Calculated properties

crystal  symmetry  case  functional  remark  result  measured
tetragonal La2 Mn1 Ni3 Pb4  P-4m2  -  DFT (LDA)  not the ground state  density of states within about 0.2 eV of the Fermi level 0.723 states/eV per atom; largest spin moment on one atom 3.424 μB  -
orthorhombic Mg3 O7 Ti2  Cmc2_1  -  DFT-r2SCAN  -  vibrational free energy (50 K) 72 meV/atom; vibrational free energy (100 K) 71 meV/atom; vibrational free energy (200 K) 64 meV/atom; vibrational free energy (298 K) 51 meV/atom; vibrational free energy (600 K) -24 meV/atom; vibrational free energy (1000 K) -179 meV/atom  -
tetragonal Au3 Ga4 Ni1 Y2  P-4m2  -  DFT-r2SCAN  -  states at Fermi level with spin-orbit coupling 0.49 per eV per atom  -
hexagonal B7 Ir12 Sc2  P-6  -  DFT-r2SCAN  -  calculated band gap 0.00 eV  -
triclinic Cl4 V1  P-1  -  r2SCAN+U+rVV10  -  other spins edge below the valence band top 1.69 eV; other spins edge above the conduction band bottom 0.89 eV  -
hexagonal Bi2 Ga1 Sc6  P-62m  -  DFT-r2SCAN  -  mean field temperature 832 K; Curie Weiss temperature 807 K; magnon bandwidth 849 meV  -
orthorhombic Al7 Fe1 Nb2 Ti2  Imm2  -  PET-OMat-S (machine-learned potential)  -  shear modulus (Hill average) 67.40 GPa; Young's modulus (Hill average) 170.3 GPa; Poisson's ratio (Hill average) 0.263; longitudinal speed of sound in a polycrystal 6.721 km/s; transverse speed of sound in a polycrystal 3.810 km/s; elastic Debye temperature 503.9 K  -
orthorhombic B1 Eu1 O4 Sr1  Pnma  -  DFT-r2SCAN  -  field gradient Vzz (Sr) -9.15 ×10²¹ V/m²; field gradient's asymmetry (Sr) 0.08; quadrupole coupling size (Sr) 67.4 MHz; highest NQR line (Sr) 11.2 MHz; field gradient Vzz (B) 2.68 ×10²¹ V/m²; field gradient's asymmetry (B) 0.01  -
L21 TmPd2Sn  -  -  DFT-r2SCAN  -  colour CIELAB (L*) 80; colour CIELAB (a*) -8; colour CIELAB (b*) 27; colour CIELAB (C*) 28  -
S2 Zr1  -  zirconium-site vanadium in a sheet, 25% V-doped  DFT-PBEsol  -  net spin moment of the cell 1 μB; largest spin moment on one atom 0.906 μB  -
orthorhombic Fe1 O3 Sr1  C222_1  -  r2SCAN+U  -  energy above hull 47 meV/atom; density 5.26 g/cm³  Fe1 O3 Sr1 (perovskite, Pm-3m): density = 5.488 g/cm³ (from unit-cell volume)
rhombohedral Cr1 O24 P6 Sb3  R3  -  r2SCAN+U  -  rms displacement along one axis at 298 K (Cr) 0.065 Å; rms displacement along one axis at 298 K (Sb) 0.060 Å; rms displacement along one axis at 298 K (P) 0.066 Å; rms displacement along one axis at 298 K (O) 0.099 Å  -
LiCuP2O6  C2/c  -  DFT-r2SCAN  -  electrons per atom (filled shells, Cu 3d) 9.8; band centre from the valence band top (filled shells, Cu 3d) -0.89 eV; electrons per atom (filled shells, P 3p) 1.0; band centre from the valence band top (filled shells, P 3p) -7.98 eV; electrons per atom (filled shells, O 2p) 4.8; band centre from the valence band top (filled shells, O 2p) -5.84 eV  -
TiIr4Ga3  Pmma  -  DFT-r2SCAN  -  mean interband ε2 from 800 to 2500 nm 31  -
RbAt  Fm-3m  -  r2SCAN+rVV10  -  electron density of states mass 0.28 m_e; effective density of conduction states at 300 K 3.8e+18 per cm³; distance to the next conduction band 2.64 eV; hole mass 2.2 m_e; hole density of states mass 4.0 m_e; effective density of valence states at 300 K 2e+20 per cm³  -
orthorhombic La4 Ni3 Rh1  Pmm2  -  DFT-r2SCAN  -  elastic constant (C44) 29.5 GPa; elastic constant (C55) 13.6 GPa; elastic constant (C66) 13.9 GPa  -
cubic In1 Ni1 Y4  F-43m  -  DFT-r2SCAN  -  electrons per atom (filled shells, Y 4d) 2.1; band centre from the Fermi level (filled shells, Y 4d) -1.40 eV; electrons per atom (filled shells, Ni 3d) 8.8; band centre from the Fermi level (filled shells, Ni 3d) -2.04 eV; electrons per atom (filled shells, In 5s) 1.1; band centre from the Fermi level (filled shells, In 5s) -5.81 eV  -
CaZrO3(010) deposited on Sr2TiO4(001)  -  -  r2SCAN+rVV10  -  work of separation 2.59 J/m²; shortest distance across 2.17 Å; interface dipole 2.46 eV  -
Na5VO5  Pbcm  -  DFT-r2SCAN  -  strongest infrared line 800 cm-1; strongest infrared line's intensity 841 km/mol; total infrared intensity 4134 km/mol; highest polar longitudinal frequency 898 cm-1  -
tetragonal Al3 Ga1 Pd4 Y2  P-4m2  -  DFT-r2SCAN  metallic, and in good metals electrons carry most of the heat  bulk over shear modulus 5.07; longitudinal sound speed 4.62 km/s; transverse sound speed 1.83 km/s; mean sound speed 2.07 km/s; Debye temperature 234 K; minimum lattice thermal conductivity 0.66 W/(m K)  -
tetragonal Bi2 Hf1 Pd9  P4/mmm  -  DFT-r2SCAN  -  mean Bader charge (Hf) 1.86 e; mean Bader charge (Pd) -0.34 e; mean Bader charge (Bi) 0.61 e  -
rhombohedral Ag3 Pd3 Se8  R-3m  -  DFT-r2SCAN  -  unscreened plasma energy of free electrons 2.64 eV; lowest plasmon 17.19 eV; sunlight absorbed by an opaque piece 48 %; daylight through a 10 nm film 29 %; width of hyperbolic range 0.00 eV; mean interband ε2 from 800 to 2500 nm 23  -
low-temperature monoclinic BaBiO3  P2_1/c  at T = 300 K  DFT-r2SCAN  -  lattice thermal conductivity 1.2 W/(m K); isotopically pure lattice thermal conductivity 1.2 W/(m K); lattice thermal conductivity in 100 nm grains 1.2 W/(m K); lattice thermal diffusivity 0.56 mm²/s; isochoric heat capacity 2.21 MJ/(m³ K); heat capacity weighted anharmonic linewidth percent of frequency 6.9  BaBiO3 (C2/m): thermal conductivity = 1.6 W/(m K) (295 K)
tetragonal Cu2 Mg1 Se4 Sn1  P-42m  -  DFT-r2SCAN  -  nearest neighbours (Cu–Se) 2.42 Å; nearest neighbours (Mg–Se) 2.57 Å; nearest neighbours (Sn–Se) 2.59 Å  -
tetragonal B1 Rh3 Sn1  I4/mcm  -  DFT-r2SCAN  -  calculated band gap with spin-orbit coupling 0.00 eV  -
orthorhombic BiSbSe3  -  antimony-121 Mössbauer spectra  r2SCAN+rVV10  -  isomer shift against InSb (Sb) -6.00 mm/s; quadrupole coupling (Sb) 7.76 mm/s; field gradient Vzz (Sb) -17.7 ×10²¹ V/m²; field gradient's asymmetry (Sb) 0.01  -
tetragonal Li1 Rb1 S2 Zn1  I-4m2  -  DFT-r2SCAN  -  field gradient Vzz (Rb) -1.28 ×10²¹ V/m²; field gradient's asymmetry (Rb) 0.00; quadrupole coupling size (Rb) 4.14 MHz; highest NQR line (Rb) 2.07 MHz; field gradient Vzz (Li) -0.034 ×10²¹ V/m²; field gradient's asymmetry (Li) 0.00  -
ZnGeO3 ilmenite  -  vacant zinc site (Va(Zn))  r2SCAN with HSE06 band edges  further charges may be stable  transition level above valence band (+2/-1) 1.22 eV; transition level below conduction band (+2/-1) 3.20 eV; transition level above valence band (-1/-2) 1.55 eV; transition level below conduction band (-1/-2) 2.87 eV  -
rhombohedral Cd5 Pb2 Se7  R3m  -  DFT-r2SCAN  -  volume 31.6 Å³/atom  -
KPb2F5  Cmcm  -  DFT-r2SCAN  -  calculated least direct gap with spin-orbit coupling 3.81 eV  -
MgAgAs-type TiPtGe  -  -1.5% biaxial strain parallel to (110)  DFT-PBEsol  -  energy relative to the unstrained cell 7.658 meV/atom; mean in-plane stress, positive in tension -4.567 GPa  -
monoclinic S3 Se2 Sr6 Te1  C2/m  holes in the valence band  r2SCAN + SOC  -  Seebeck coefficient at 900 K (doping 1e+18 per cm³) 622 μV/K; Seebeck coefficient at 900 K (doping 1e+19 per cm³) 425 μV/K; Seebeck coefficient at 900 K (doping 1e+20 per cm³) 233 μV/K; Seebeck coefficient at 900 K (doping 1e+21 per cm³) 74 μV/K  -